DFT results

* ordered SnSe0.5S1.5 (space group C2): GLLB-SC hole conductivity effective mass (directional harmonic mean) 0.731 m0
* HfSiC2 (space group R3m), ε_[0001] = -1%, uniaxial: r2SCAN energy difference ΔE with respect to the unstrained lattice 1.399 meV atom⁻¹, uniaxial stress σ (positive in tension) -3.397 GPa
* Mn3Ca2O8 (space group C2/m): r2SCAN+U+rVV10 (remark: the magnetic order is undecided) net magnetization 0.69 μB/atom
* BeZn3S4 (space group I-42m): HSE06 theoretical E_g^dir 4.06 eV
* Cu2BaSi (space group R-3m), wavelength: 555, thickness: 10: PBEsol, from the optical spectrum ω_p,intra 4.68 eV
* WOSCl (space group C2): r2SCAN polar well depth 3.2 meV atom⁻¹, polarisation switching energy barrier E_b 3.2 meV atom⁻¹
* Pt2Ni2GeSi3 (space group Pm), neutral Si vacancy (next to 4 Ni, 2 Pt and 2 Si), 32-atom cell: r2SCAN D(E) averaged from about 0.4 eV below to about 0.4 eV above E_F 0.249 states/eV per atom
* Hg2AgTe2I (space group Cm): HSE06 with spin-orbit coupling E_g (HSE06+SOC) 0.29 eV, valence-band-edge spin splitting calculated with HSE06 36 meV, HSE06 k-linear spin-splitting coefficient at the VBM 1.73 eV Å, Rashba-like share of the spin pattern at the top of the valence band (HSE06 hybrid functional) 85 %, uniaxial share of the spin texture around the valence band maximum, calculated with HSE06 85 %, overall single-axis fraction of the VBM spin texture (HSE06) 70 %
* Fe2O3 (ferric oxide) (space group Pbca): r2SCAN+U theoretical E_g^dir 2.27 eV; vs experimental value: Fe2O3 (corundum, R-3c): smallest direct gap = 2.58 eV (photoelectrochemical spectral response)
* Hg3Ba4 (space group I-43d): PBE ΔH_f -0.41 eV/atom
* half-Heusler titanium cobalt antimonide: AM05 (remark: doubtful: the differences between the cells may be largely numerical noise or rounding) lowest optical-branch frequency at the BZ center (negative for an imaginary mode) 243.4 cm⁻¹
* Al2Cu (space group P-3m1): rVV10 V/N 14.8 Å³/atom; vs experimental value: Al2Cu (I4/mcm): volume = 14.96 Å³/atom (diffraction)
* LiNiO2 (lithium nickel oxide) (space group P2_1/c): r2SCAN V/N 8.3 Å³/atom
* γ-TiAl (space group P4/mmm): LDA V/N 15.2 Å³/atom
* MgAg2Na2Te3 (space group P6_3mc): PBE mass density 4.88 g/cm3, energy relative to competing phases 11 meV atom⁻¹, cohesive energy 2.62 eV/atom
* Mn7CuO12 (space group Im-3): r2SCAN mass density 5.49 g/cm3, energy relative to competing phases 79 meV atom⁻¹, cohesive energy 4.90 eV/atom, DOS at the Fermi level 0.25 per eV per atom
* ThTe (thorium monotelluride) (space group P6_3/mmc): r2SCAN+rVV10 net magnetization 0.00 μB/atom
* antifluorite lithium oxide: PET-OMAD-S (machine-learned potential) bulk modulus B 79 GPa; vs experimental value: bulk modulus = 89 GPa (room temperature or extrapolated to static limit)
* Co3Fe4 (space group R-3m): r2SCAN theoretical VBM–CBM gap 0.00 eV
* PbF2 (lead fluoride) (space group Fm-3m): PBEsol bulk modulus B 77 GPa; vs experimental value: bulk modulus = 61.1 GPa (cubic, 300 K)
* AlNbTi2 (space group Fm-3m): PBEsol, fully quasi-harmonic PBEsol orientation-averaged coefficient of linear thermal expansion α at room temperature in the full quasiharmonic approximation 8.3 10⁻⁶/K
* CaRe2O6 (space group Pmc21): a learned potential, harmonic, on a structure that the potential relaxed and DFT didn't minimum optical mode frequency at Γ from a machine-learning force field (MLFF, imaginary modes negative) 56 cm⁻¹, highest Γ-point phonon frequency without LO-TO splitting (machine-learning potential) 795 cm⁻¹, lowest phonon frequency at cell-doubling wavevectors from a machine-learning potential (negative if imaginary) 42 cm⁻¹, frequency of the most unstable phonon mode with a machine-learned interatomic potential (negative, or 0 if all modes are stable) 0 cm⁻¹, highest phonon wavenumber calculated with a machine-learning force field 820 cm⁻¹, average vibrational frequency calculated with a machine-learned force field 376 cm⁻¹
* B2AsSb (space group P-4m2), (001) in-plane biaxial strain of +1.2%: PBE+D4 lowest optical-branch frequency at the BZ center (negative for an imaginary mode) 154.4 cm⁻¹
* PN3S2Cl2F2 (space group P1): r2SCAN+D4 V/N 19.0 Å³/atom